- SiSe₂ (Ibam), under biaxial strain of +0.75% in the (100) plane: PBE+D3(BJ) lowest optical phonon frequency at Γ (imaginary shown as negative) 55.85 cm^-1, average electronic part of the relative permittivity 5.538, mean long-wavelength refractive index 2.353
- Mg₃Ru₅PdSn₃ (I4̄m2): derived from the RPA on formation and cohesion (on PBEsol's orbitals) RPA formation energy per Mg atom -1.11 eV
- Pb₄SeBr₆ (Imm2): hybrid DFT (HSE06) theoretical electronic band gap 2.73 eV; vs expt.: optical gap = 1.6 eV (reflection spectra)
- delafossite LaCuO₂ (R3̄m): PBE+U (remark: doubtful) electron effective mass m* 0.77 m_0
- TmPdPb (P6̄2m): DFT (PBE) ρ_calc 11.86 g/cm^3, ΔE vs. competing phases 6 meV atom⁻¹, electronic DOS g(EF) 0.34 per eV per atom
- zinc-blende CdS (F4̄3m): DFT (PBEsol) harmonic mean of the directional hole effective masses 0.272 m_0, Hill shear modulus 17.67 GPa, polycrystalline Young's modulus (Hill) 48.28 GPa, elastic stiffness coefficient c11 73.12 GPa, elastic stiffness coefficient c12 53.56 GPa; vs expt.: CdS (P63mc): hole mass = 0.8 m_e (300 K), shear modulus = 15 GPa; CdS (hexagonal, P63mc): Young's modulus = 42 GPa (polycrystal, 293 K)
- Zr₅Ag₄ (I4/mmm): DFT (r2SCAN) magnetization M 0.00 μ_B/atom
- ε-Ni₃N: DFT (PBEsol) heat of formation -0.05 eV per atom
- Cu₃Se₈ (R3̄): DFT (r2SCAN) heat of formation -0.04 eV per atom
- La₂InGaO₆ (P2₁/c): DFT (r2SCAN) ρ_calc 7.15 g/cm^3, ΔE vs. competing phases 24 meV atom⁻¹, E_coh 5.88 eV per atom
- TaWMo₂ (Fm3̄m): DFT (LDA) theoretical electronic band gap 0.00 eV
- antifluorite Rb2S (Fm-3m): DFT (PBEsol) V/N 37.6 Å3/atom; vs expt.: volume = 37.31 Å³/atom (diffraction)
- TaNiPt2 (P21): DFT (r2SCAN) ρ_calc 18.01 g/cm^3, E_coh 6.64 eV per atom, electronic DOS g(EF) 0.40 per eV per atom
- rhombohedral BaTiO3 (R3m), +1% biaxial strain in the (0001) plane: PET-OMAD-S+D3(BJ) (machine-learned potential) V/N 12.6 Å3/atom; vs expt.: unstrained BaTiO3 (R3m): volume = 12.84 Å³/atom (diffraction)
- LaMnAgGe₂ (I4̄m2): DFT (r2SCAN) magnetization M 0.82 μ_B/atom
- PbGe₂S₄ (Ama2): r2SCAN+rVV10 static dielectric constant 25.6